* β-gallium(II) sulfide: r2SCAN+D4 volume 21.5 Å³/atom; vs experimental value: volume 21.57 Å³/atom (diffraction)
* TaN2F4 in P-1: rVV10 volume 16.8 Å³/atom
* LaZnAl in Imm2, +1% biaxial strain in the (001) plane: GGA-PBEsol volume 22.4 Å³/atom
* Cs2TiGe3O9 in P63/m: HSE volume 15.8 Å³/atom; vs experimental value: volume 15.46 Å³/atom (diffraction)
* Cs3Zr2Cl9 in P63/mmc: r2SCAN+rVV10 volume 29.9 Å³/atom
* Tl2Fe2USe4 (thallium iron uranium selenide) in C2/m: r²SCAN volume 25.6 Å³/atom
* BaZn2Ga3 in P6/mmm: r²SCAN volume 20.6 Å³/atom
* Cu5As2 in Ibam: r²SCAN volume 13.4 Å³/atom; vs experimental value: volume 13.57 Å³/atom (diffraction)
* Nb-Ni-Zn compound NbNi12Zn3 in P4/mmm: r²SCAN volume 11.3 Å³/atom
* Ti-Ru-Be compound TiRu2Be in Fm-3m: r²SCAN volume 12.7 Å³/atom
* W-Ru-Al compound W2RuAl in Cmmm: SOGGA11 volume 15.2 Å³/atom
* Fe-Co-Pt-Ni compound FeCo2Pt3Ni2 in P4mm: GGA-PBEsol volume 12.4 Å³/atom
* CuCdGaSe3 (copper cadmium gallium selenide) in Cm: r2SCAN+rVV10 volume 23.6 Å³/atom
* DyAlO3 in Pnma: r²SCAN volume 10.1 Å³/atom
* La-Cu-In compound LaCu2In2 in P4/nmm: r2SCAN+rVV10 volume 21.2 Å³/atom
* Cu2CdTiS2Te2 in Fmm2, pressurized to 2 GPa: MACE-MPA-0 (machine-learned potential) volume 23.9 Å³/atom
* In2TeSe in P4mm: r2SCAN+rVV10 volume 27.5 Å³/atom
* Ca6SnO8 in Fm-3m, at 1.5 GPa: r²SCAN volume 14.3 Å³/atom
* K2Na3TlBr6 (potassium sodium thallium bromide) in C2/m: r2SCAN+rVV10 volume 30.2 Å³/atom
* Rb4Au2IBr in P2/m: r2SCAN+rVV10 volume 42.4 Å³/atom
* Rb4K3AgF8 (rubidium potassium silver fluoride) in R-3m: r²SCAN volume 19.8 Å³/atom
* AuGaTe2 (gold gallium telluride) in P1, +1% (001) biaxial strain: PET-OMat-S+D3(BJ) (machine-learned potential) volume 28.5 Å³/atom
* Ru-Pt-Co-Cu compound Ru2Pt4CoCu in C222: MACE-MPA-0 (machine-learned potential) volume 14.3 Å³/atom
* Sr-Pt-Al-Ga compound Sr2PtAl2Ga in P-6m2: GGA-PBEsol volume 25.0 Å³/atom
* BaIrIn2 in Cmcm, -0.5% biaxial strain in the (001) plane: r²SCAN volume 26.2 Å³/atom; vs experimental value: unstrained BaIrIn2 (Cmcm): volume 25.71 Å³/atom (diffraction)
* SrFe2O5 (strontium iron oxide) in C2/c: r2SCAN+U volume 12.4 Å³/atom
* Sc-Ag-In-Al compound Sc4Ag2InAl in R-3m: BEEF-vdW volume 21.1 Å³/atom
* periclase (magnesium oxide), +3.6% (110) biaxial strain: rigid-ion Morse (force field) volume 10.0 Å³/atom; vs experimental value: unstrained MgO (Fm-3m): volume 9.34 Å³/atom (diffraction)
* Y4Rh4PbSi3 (yttrium rhodium lead silicide) in I4mm: GGA-PBEsol volume 19.4 Å³/atom
* La8Nb7O22 (lanthanum niobium oxide) in Ccc2: r²SCAN volume 13.4 Å³/atom
* La-Zn-Ga compound LaZnGa in P63/mmc: GGA-PBEsol volume 22.4 Å³/atom
* Ba-Mg-Au compound BaMg5Au2 in Immm: r²SCAN volume 24.8 Å³/atom